compound, symmetry, system, experiment, method, calculated band gap Eg [eV]
Al4PAs3, Pm, -, -, GGA-PBEsol, 1.56
rhombohedral YbFeF6, No. 148, -, -, HSE, 5.24
orthorhombic PbHfO3 (lead hafnate), No. 38, -, "PbHfO3 (perovskite, Pbam): band gap 3.4 eV (optical measurement)", PBEsol+U, 2.59
CsPbPaS4, Imma, -, -, r2SCAN+rVV10, 1.65
cubic Nb6FeAl, No. 200, -, -, r²SCAN, 0.00
orthorhombic TeS7Cl2, No. 62, -, -, HSE, 3.00
cubic PtAsP, No. 198, -, -, HSE, 1.12
AgFeF5, C2/c, -, -, r2SCAN+U, 1.21
TiBiO4, Cmcm, -, -, MGGAC, 0.00
EuCo4As3, P4/mmm, -, -, HSE, 0.00
trigonal GaAl3N3Sb, No. 156, -, -, HSE, 0.00
antifluorite potassium sulfide, -, at the r2SCAN+rVV10 geometry, -, r2SCAN0, 4.22
orthorhombic HfRu4Al3, No. 47, -, -, r²SCAN, 0.00
MgCo, P4/nmm, -, -, r²SCAN, 0.00
orthorhombic BiMnGaO5, No. 55, -, -, HSE, 2.22
Na5HfAs3, P21/c, -, -, HSE, 1.57
monoclinic AgCuP2O6, No. 15, -, -, HSE, 3.32
AgTiWO6, C2/c, -, -, HSE, 1.76
triclinic TlAg2MoBr8, No. 2, -, -, HSE, 1.32
triclinic C14H22Cl2Cu2N4O2, No. 2, -, -, DD-RSH-CAM, 2.63
α-cristobalite SiO2, P41212, -, SiO2 (amorphous): band gap 8.9 eV (approximate), HSE, 7.51
rhombohedral CdHgS2, No. 160, -, -, HSE, 1.10
tetragonal TiTa4Mo5(110), No. 123, film thickness 6.8 Å, -, HISS, 0.00
Ba2BiNbO6, C2/m, -, "Ba2BiNbO6 (double perovskite, R-3): band gap 2.8 eV (film, 300 K, UV-vis-NIR absorption)", WC, 2.07
monoclinic Ba4CaCu2V4F28, No. 5, -, -, HSE, 2.03
SrLaPd2As2, P-3m1, -, -, r²SCAN, 0.00
tetragonal PbPtO4, No. 109, -, -, HSE, 1.96
hexagonal Sr4OCl6 (strontium oxychloride), No. 186, -, -, HSE, 6.10
orthorhombic Ti2S3 (titanium(III) sulfide), No. 60, NSP calculation, -, r2SCAN+rVV10, 0.00
Mn3Rh3Se8, R-3m, -, -, HSE, 0.00
EuP2O4I, P4/mmm, -, -, HSE, 0.00
Si0.969C0.031, No. 227, random mixed crystal, -, HSE, 1.12